Simulation summary

[r2SCAN+rVV10] monoclinic HfSe3 (hafnium triselenide) [P21/m, #11], Cu on the Hf site, 1 in 8: theoretical largest energy gap near the Fermi level = 0.326 eV, theoretical energy gap between occupied and unoccupied states = 0.000 eV [observed: undoped HfSe3 (ZrSe3 type, P21/m): optical gap 1.02 eV (diffuse reflectance spectroscopy)]
[r²SCAN] orthorhombic LaO9Sb3 [Cmcm, #63]: ε_inf = 3.92, vibrational part of the static dielectric constant = 11.2, n = 1.98, refractive index anisotropy (Δn) = 0.057, reflectivity below the band gap = 0.108, electronic polarizability α_e = 20.3 Å³ per formula unit
[PBEsol] tetragonal Fe6Ni7Pt [P4/mmm, #123], at 1.5 GPa: spin polarization ratio near the Fermi energy = -31.71 %, largest on-site spin moment = 2.597 μB
[r²SCAN] tetragonal CaRhSi3 [I4mm, #107]: elastic stiffness C11 = 136 GPa, elastic stiffness C12 = 91.9 GPa, elastic stiffness C13 = 90.1 GPa, elastic stiffness C33 = 191 GPa, elastic stiffness C44 = 50.7 GPa, elastic stiffness C66 = 44.6 GPa
[r2SCAN+rVV10] HfTeS [P2/m]: density = 6.94 g/cm3, decomposition energy (negative if stable) = 8 meV/atom, energy of cohesion = 5.48 eV atom⁻¹, N(E_F) = 0.06 per eV per atom
[WC] monoclinic CdPbS3SeSn2 [Pm, #6] (remark: doubtful: it includes the strain energy of another functional's geometry): heat of formation = -0.47 eV atom⁻¹
[r²SCAN] alpha-gallium(III) oxide [R-3c, #167]: heat of formation = -2.05 eV atom⁻¹ [observed: Ga2O3 (C2/m): formation enthalpy -1089 kJ/mol (298 K, Kubaschewski thermochemical tables)]
[r²SCAN] orthorhombic BiO8Sc2Te [Cmmm, #65]: number of electrons in occupied 6s states per Bi atom = 1.5, band center ε_6s − E_F of occupied Bi states = -8.84 eV, number of electrons in occupied 6p states per Bi atom = 1.2, band center ε_6p − E_F of occupied Bi states = -5.08 eV, number of electrons in occupied 3d states per Sc atom = 1.1, band center ε_3d − E_F of occupied Sc states = -3.91 eV
[r2SCAN+rVV10] InSn2Te3 [Immm]: luminous transmittance of a 10 nm thick film = 12 %, width of the hyperbolic frequency range = 0.00 eV, average interband ε₂ between 800 and 2500 nm = 33
[r²SCAN] Heusler AlCo2V, temperature: 300: four-phonon scattering fraction for heat-carrying modes at 300 K from the Boltzmann transport equation with r2SCAN = 8.0 %, thermal-conductivity-weighted median phonon mean free path at 300 K from r2SCAN BTE calculations = 69.1 nm
[HSE06] rhombohedral ordered K2.5Li0.5Sb [R-3m, #166] (remark: doubtful): hole effective mass (harmonic mean over directions) = 1.090 m_0
[r2SCAN+rVV10 with HSE06 band edges] zinc-blende cadmium selenide, Br on the Se site, in the growth that favours it most (remark: further charges may be stable): E_form (E_F at midgap) = -0.25 eV